ZrAg6Al (P4/mmm) by MACE-MPA-0 (machine-learned potential) → heat of formation -0.01 eV/atom
ZrRuNiZn (F-43m) by r²SCAN → heat of formation -0.39 eV/atom
orthorhombic perovskite strontium plumbate by r²SCAN → heat of formation -1.93 eV/atom [measured: formation enthalpy -949.4 kJ/mol (powder, 298.15 K, isoperibol solution calorimetry in 6M HCl)]
NbW3CN3 (Pmm2) by r2SCAN-L → heat of formation -0.52 eV/atom
La2PtAl3 (R-3m) by MS2 → heat of formation -0.76 eV/atom
C13H9BrF5N (Pc) by r2SCAN+rVV10 → heat of formation -0.39 eV/atom
C38H52N2S2 (P-1) by r2SCAN+D3(BJ) (remark: doubtful: the cell isn't fully relaxed) → heat of formation -0.14 eV/atom
Sc4Ru2CdZn (P4/mmm) by r2SCAN+rVV10 → heat of formation -0.52 eV/atom
Mg2FeF6 (P42/mnm) by r2SCAN+U → heat of formation -3.41 eV/atom
Mn2Ru4GaGe (R-3m) by r²SCAN → heat of formation -0.35 eV/atom
LiRuSn4 (I4/mcm) by r²SCAN → heat of formation -0.23 eV/atom
sodium triborate (P21/c) by PBE0 → heat of formation -2.49 eV/atom [measured: formation enthalpy -2299.1 kJ/mol (monoclinic, 298 K)]